Calculated properties

Within r²SCAN+rVV10, the MgB7 (010) (Imma)/BaSnO3 (110) (Pm-3m) interface is found to have a work of separation per unit area of 3.15 J m-2, a minimum atom–atom distance between film and substrate of 1.43 Å and an interfacial dipole of -0.939 eV. MnP-type CrAs was studied in vdW-DF3-opt2, where its cell volume per atom equals 15.0 Å³ per atom. Experiment gives it a volume of 15.57 Å³/atom (diffraction). Within DFT-r2SCAN, RbV2O6H (C2/c, monoclinic) is found to have an electron mass parallel to the a-axis of 2.5 m_0 and an effective electron mass along c* of 4.5 m_0. Within DFT-r2SCAN, Ac2H5 (I41/amd) is found to have an Ac-site V_zz of 4.29 ×10²¹ V/m² and an EFG asymmetry parameter η at the Ac site of 0.12. Y4Cu3Ga (Pmm2, orthorhombic) was studied in DFT-r2SCAN, where its Drude plasma frequency equals 2.74 eV, its rms Fermi velocity ⟨v_F²⟩^(1/2) equals 2.94 ×10⁵ m/s, its ρλ equals 21.0 ×10⁻¹⁶ Ω m², its minimum unscreened plasma frequency equals 1.59 eV, its Drude plasma energy (maximum over directions) equals 3.79 eV and its product of resistivity and electron mean free path along the most favourable axis equals 12.1 ×10⁻¹⁶ Ω m². The point defect N_O in CaV2O6 (C2/m, monoclinic) (4i site at (0.25, 0, 0.4)) was studied in DFT-HSE06 (remark: further charges may be stable), where its (+3/+2) level relative to the valence band maximum equals 1.25 eV, its (+3/+2) level's depth below the conduction band minimum equals 3.26 eV, its (+2/+1) level relative to the valence band maximum equals 1.46 eV, its (+2/+1) level's depth below the conduction band minimum equals 3.04 eV, its (+1/0) level relative to the valence band maximum equals 1.52 eV and its (+1/0) level's depth below the conduction band minimum equals 2.99 eV. Within DFT-HSE06, the point defect Al_Nb in Ba2AlNbO6 (Fm-3m, cubic) is found to have a (-1/-2) level relative to the valence band maximum of 0.97 eV and a (-1/-2) level's depth below the conduction band minimum of 3.51 eV. Within r²SCAN+rVV10, BaHfSe3 (P-1, triclinic) is found to have a cell volume per atom of 28.3 Å³ per atom. Within DFT-HSE06, K2TlAsCl6 (R3) (+1.6% biaxial strain in the (11-20) plane) is found to have a lowest zone-center optical phonon frequency (negative if imaginary) of 20.70 1/cm. C16H11Cl4CsO6 (P-1, triclinic) was studied in r²SCAN+rVV10, where its B/G equals 2.51, its longitudinal acoustic velocity equals 3.07 km/s, its shear wave velocity equals 1.57 km/s, its mean sound speed equals 1.75 km/s, its characteristic Debye temperature Θ equals 224 K and its minimal lattice thermal conductivity (k_min) equals 0.63 W m⁻¹ K⁻¹. Pmn21 Cu3PSe4(010) on P-3m1 Ho2O2Se(0001) was studied in r²SCAN+rVV10, where its work of separation per unit area equals 0.719 J m-2, its minimum atom–atom distance between film and substrate equals 2.02 Å and its interfacial dipole equals 0.754 eV. KHS (Pmm2, orthorhombic) was studied in rSCAN, where its computed VBM–CBM gap equals 3.12 eV.